As measured, ZrMo2O8 (C2/c) has a volume of 13.00 Å³/atom (diffraction). zirconium molybdate [P-31c, no. 163] was studied in r²SCAN+rVV10, where its volume equals 15.3 Å³/atom. Within r²SCAN, KRb2Pb2Cl8 [P-1] is found to have a volume of 42.0 Å³/atom. Within mBEEF, ZrNbSi2Bi2 [P4mm, no. 99] (+1.2% [001] uniaxial strain) is found to have a volume of 20.1 Å³/atom. Within r²SCAN-L, InCuHf2 [P4/mmm, no. 123] is found to have a volume of 19.0 Å³/atom. UK2O2Br4 [C2/m, no. 12] was studied in r²SCAN+rVV10, where its volume equals 28.0 Å³/atom. In the lab, BaTiO3 (Pm-3m) shows a volume of 12.87 Å³/atom (diffraction). Within r²SCAN, cubic BTO is found to have a volume of 12.7 Å³/atom. HgCdS2 [Pna21, no. 33] was studied in HSE, where its volume equals 25.7 Å³/atom. AuLu3O6 [P-1, no. 2] was studied in HSE, where its volume equals 12.9 Å³/atom. Al3Co3V2NbLi3 [Imm2, no. 44] was studied in PET-OMat-S+D3(BJ) (machine-learned potential), where its volume equals 11.9 Å³/atom. Experiment gives SnNi (P63/mmc) a volume of 18.18 Å³/atom (diffraction). SnNi [P6/mmm, no. 191] was studied in SevenNet-0 (machine-learned potential), where its volume equals 17.6 Å³/atom. Within r²SCAN, LiK3O2 [Pn-3m, no. 224] is found to have a volume of 19.2 Å³/atom. Within HSE, Zn3Hg2S2Se3 [R3m, no. 160] is found to have a volume of 24.2 Å³/atom. NaLi7Mg4Cd4Bi8 [I-4m2] was studied in r²SCAN+rVV10, where its volume equals 26.4 Å³/atom. PbGe8Si3 [P3m1, no. 156] was studied in GFN1-xTB (tight binding), where its volume equals 25.1 Å³/atom. Within HSE, RhK2O2F [P-3m1, no. 164] is found to have a volume of 13.8 Å³/atom. Within GGA-PBEsol, AgAu [P21/m, no. 11] is found to have a volume of 16.8 Å³/atom. Within PET-MAD-S 1.6 (machine-learned potential), Ti2BN [Cmcm, no. 63] is found to have a volume of 10.0 Å³/atom. KNd(SO4)2·H2O [P21/c, no. 14] was studied in r²SCAN, where its volume equals 12.9 Å³/atom. Within r²SCAN, CaKI2Br [P1, no. 1] is found to have a volume of 42.3 Å³/atom. Within r²SCAN, Al2C [P-3m1] is found to have a volume of 12.2 Å³/atom. Within PET-OMAD-S (machine-learned potential), Hg6Mg2Sr [Immm, no. 71] (biaxial ε∥ = +1.2%, (001) plane) (remark: doubtful: it relaxed to a cell whose proportions differ from the given one's by over 8%) is found to have a volume of 23.9 Å³/atom. Within HSE, Cs2PdSb2 [Cmcm] is found to have a volume of 40.4 Å³/atom. SnAl2MgO6 [P-3m1, no. 164] was studied in rev-vdW-DF2, where its volume equals 11.3 Å³/atom. Within r²SCAN, Al2CuRh [Fm-3m, no. 225] is found to have a volume of 13.2 Å³/atom. SnRh6Mn [P4/mmm, no. 123] was studied in r²SCAN, where its volume equals 14.4 Å³/atom. VMg2O3 [C2/m, no. 12] was studied in r²SCAN+U, where its volume equals 9.6 Å³/atom. C7H2AgI3O2 [P21/c, no. 14] was studied in r²SCAN+rVV10, where its volume equals 17.3 Å³/atom. CrInCs2Cl6 [Fm-3m, no. 225] was studied in PET-OMat-S (machine-learned potential) (remark: not the ground state), where its volume equals 31.6 Å³/atom. MgCaGe [Pnma, no. 62] was studied in r²SCAN, where its volume equals 23.0 Å³/atom. Within r²SCAN+rVV10, Ce2AsTe3 [P-4m2, no. 115] is found to have a volume of 28.8 Å³/atom. Experimentally, MgTe (P63mc) has a volume of 33.00 Å³/atom (diffraction). MgTe [Fm-3m] was studied in r²SCAN, where its volume equals 26.3 Å³/atom. In experiments on AuTa3 (Pm-3n) at ambient pressure, the volume is 17.78 Å³/atom (diffraction). Within GGA-PBEsol, AuTa3 [Cmmm, no. 65] (under 8 GPa) is found to have a volume of 16.7 Å³/atom.